[r2SCAN] Ba2Mg12Zn5 [R-3m]: E_form = -0.09 eV/atom
[r2SCAN] AlNaCs2Br5F [I4mm]: E_form = -2.09 eV/atom
[r2SCAN shifted to the HSE06 gap] Y2Ge2O7 [P-1]: refractive index extrapolated to infinite wavelength = 1.84, high-frequency dielectric constant = 3.37, refractive index at 589 nm = 1.86, optical birefringence (λ → ∞) = 0.023, birefringence value (Δn) at λ = 589 nm = 0.024, Abbe coefficient = 50 [observed: Y2Ge2O7 (P41212): refractive index = 1.84]
[r2SCAN] PdGe2 [Fm-3m]: average on-site IFC (Pd) = 98 N/m, average on-site IFC (Ge) = 90 N/m
[G₀W₀@HSE06] VTaO4 [I41md], start: HSE06: QP energy gap E_g from HSE06-based G0W0 = 2.96 eV, smallest direct QP gap between same-spin bands from one-shot GW on HSE06 = 3.01 eV, exchange splitting of the conduction band minimum from G0W0 on top of HSE06 = 0.28 eV, exchange splitting of the valence band maximum from G0W0 on top of HSE06 = 1.93 eV
[r2SCAN] Ni2YbAs2 [I4/mmm], +2% equibiaxial strain in (100): strain energy per atom = 8.133 meV per atom, average in-plane stress (tensile positive) = 3.923 GPa
[r2SCAN+rVV10] amorphous Si51B29Ba20 oxynitride with 21% N (remark: a learned potential made the glass): harmonic specific heat at 500 K = 0.713 J/g·K, harmonic specific heat at 600 K = 0.759 J/g·K
[HSE06] CdCu2GeTe2Se2 [C2]: calculated E_g^dir = 0.79 eV, calculated electronic band gap E_g with SOC included = 0.66 eV, calculated smallest direct gap including spin–orbit coupling (SOC) = 0.66 eV
[r2SCAN] Ti4GeSbN2 [P-6m2]: Fermi-level density of states = 0.81 per eV per atom
[PBEsol] Al2PtIr2FeTi2 [P-4m2]: lowest zone-centre optic mode frequency (negative when imaginary) = 90.28 cm^-1
[r2SCAN shifted to the HSE06 gap] ScPO4 [P63mc]: refractive index extrapolated to infinite wavelength = 1.46, high-frequency dielectric constant = 2.13, refractive index at 589 nm = 1.48, optical birefringence (λ → ∞) = 0.000, birefringence value (Δn) at λ = 589 nm = 0.000, Abbe coefficient = 45
[MACE-MPA-0 (machine-learned potential)] CoIrMo [P21/m]: Hill-averaged shear modulus G_H = 143.6 GPa, VRH-averaged elastic modulus E = 367.5 GPa, VRH Poisson's ratio = 0.280, polycrystalline longitudinal sound velocity = 5.743 km s⁻¹, v_t (polycrystal) = 3.176 km s⁻¹, elastic Debye temperature θ_D = 442.5 K
[r2SCAN+U] Cu9O20P4H2 [P-1]: V/N = 10.8 Å^3/atom [observed: volume = 10.77 Å³/atom (297 K, diffraction)]
[r2SCAN + spin-orbit coupling] NaCuH3 [P-1]: spin splitting ΔE_VB = 0.00 meV, valence-band spin-splitting constant = 0.00 eV Å, conduction band spin-splitting energy = 0.00 meV, conduction-band spin-splitting constant α = 0.00 eV Å
[r2SCAN] SnPd5Hf [P4/mmm]: V/N = 17.2 Å^3/atom
[PET-OMat-S (machine-learned potential)] ordered HgSe0.125Te0.875 [P3m1]: lowest zone-centre optic mode frequency (negative when imaginary) = 12.07 cm^-1
[WC] HgNaCsTe2 [I-4m2]: directionally averaged hole effective mass (harmonic mean) = 0.134 mₑ, Hill-averaged shear modulus G_H = 10.38 GPa, VRH-averaged elastic modulus E = 26.26 GPa, C11 = 38.39 GPa, C12 = 10.56 GPa
[r2SCAN] BiZn2O6P [Pnma], temperature: 300 K: ω at 50% κ_ph accumulation = 49 cm^-1, ω at 90% κ_ph accumulation = 243 cm^-1
[r2SCAN] Pt4Y3Ge6 [P21/m] (remark: metallic, and in good metals electrons carry most of the heat): Pugh ratio (K/G) = 3.18, v_l = 4.30 km s⁻¹, transverse sound velocity = 2.03 km s⁻¹, mean acoustic wave velocity = 2.28 km s⁻¹, θ_Debye = 254 K, minimum lattice thermal conductivity = 0.65 W/(m·K)
[r2SCAN] IrCo2W [Cmcm]: N(E_F) including spin-orbit coupling = 0.48 per eV per atom, cohesive energy E_c including the spin-orbit interaction = 5.91 eV/atom
[r2SCAN] Zn5Ni6Ti [P2/m]: optical absorption per unit volume of a small spherical particle in water between 400 and 700 nm = 15 μm²/μm³, optical absorption per unit volume of a small spherical particle in water between 700 and 1350 nm = 4.5 μm²/μm³
[r2SCAN+rVV10] KH2SCl [Pmma]: shortest H–S bond length = 1.36 Å, shortest H–Cl bond length = 2.39 Å, shortest K–Cl bond length = 3.10 Å
[r2SCAN+U] α-PbCl2-type MnF2: elastic stiffness constant C11 = 177 GPa, elastic stiffness constant C12 = 78.7 GPa, elastic stiffness constant C13 = 81.1 GPa, elastic stiffness constant C22 = 121 GPa, elastic stiffness constant C23 = 44.0 GPa, elastic stiffness constant C33 = 108 GPa
[HSE12s] Au5Ni13Li2 [P1], two dopants in close proximity (remark: doubtful: it includes the strain energy of another functional's geometry): pair association energy (negative favors association) = 3.324 eV